Simulation summary

compound & space group & case & method & remark & result & experiment \\
\hline
cubic boron arsenide & - & (001)-plane biaxial strain: +3% & GFN1-xTB (tight binding) & - & m$_{h}$* (harmonic average over directions) 0.191 m_0; E(ε) − E(0) 22.18 meV/atom; mean biaxial stress (tension positive) 8.630 GPa & - \\
SrCoGeO4 & Cc & double counting: following, kelvin: 600 & PBEsol+DMFT at 600 K, paramagnetic & - & paramagnetic bandgap E$_{g}$ calculated with DMFT 3.3 eV; largest long-time local moment (z component, paramagnetic DMFT) 2.9 Bohr magnetons; largest single-axis instantaneous local moment from dynamical mean-field theory 2.88 Bohr magnetons & - \\
BiFe$_{4}$La$_{3}$O$_{12}$ & #6 & - & r²SCAN+U & - & theoretical E$_{g}$ (direct) 2.66 eV & - \\
Ni$_{3}$S$_{2}$Sn$_{2}$ & #166 & using the Rh$_{3}$Sn$_{2}$S$_{2}$ cell parameters & PW91 & - & DOS near E$_{F}$ (about ±0.2 eV) 0.526 states/eV per atom & - \\
WS$_{2}$ with Ta impurities at 10^17 cm⁻³, grown at 900 °C under conditions corresponding to 0 on a scale from anion-poor (0) to anion-rich (1) & - & - & r²SCAN & an upper limit & log10 of the compensating charge density in cm⁻³ 12 & - \\
In$_{2}$NiSn & #164 & - & r2SCAN meta-GGA & - & atomic volume 22 Å3/atom & - \\
D022 NbNi$_{3}$ & - & - & DFT (PBE) & - & formation energy from the elements -0.3 eV atom⁻¹ & NbNi3 (Pmmn): formation enthalpy = -130 kJ/mol (by calorimetry) \\
Cu$_{2}$KSe$_{4}$V & #40 & - & DFT (PBE) & - & theoretical band gap 0.8 eV & - \\
ScLiGe & P63mc & - & SevenNet-l3i5 (machine-learned potential) & doubtful & atomic volume 17 Å3/atom & - \\
calcite-type aluminum orthoborate & - & Zn$_{Al}$ center, 1 of 8 replaced & r²SCAN+rVV10 & - & cell spin magnetic moment 1 Bohr magnetons; largest on-site spin moment 0.099 Bohr magnetons & - \\
Nb & Im-3m & - & DFT (PBEsol) & - & DOS near E$_{F}$ (about ±0.2 eV) 1.478 states/eV per atom; mean carrier speed at the Fermi energy 5.742 10⁵ m/s & - \\
trigonal selenium & - & at a pressure of 6 GPa & PBE+D3(BJ) & - & atomic volume 21 Å3/atom & Se (P3121) at ambient pressure: volume = 27.26 Å³/atom (diffraction) \\
Nb$_{2}$PdS$_{6}$ & #12 & two-dimensional crystal, 1 ML & r²SCAN+rVV10 & - & cleavage energy E$_{cl}$ 0.4 J/m^2 & - \\
O3-type potassium chromite & - & - & r²SCAN+rVV10 & - & theoretical density 4.33 g cm⁻³; cohesive energy E$_{c}$ 4.80 eV atom⁻¹ & - \\
AlLiSi & #216 & - & HSE06 hybrid DFT & - & theoretical band gap 0.5 eV & - \\
YRh2Si2 & I4/mmm & - & r2SCAN meta-GGA & - & modulus of rigidity 96 GPa; Young's modulus 241 GPa & - \\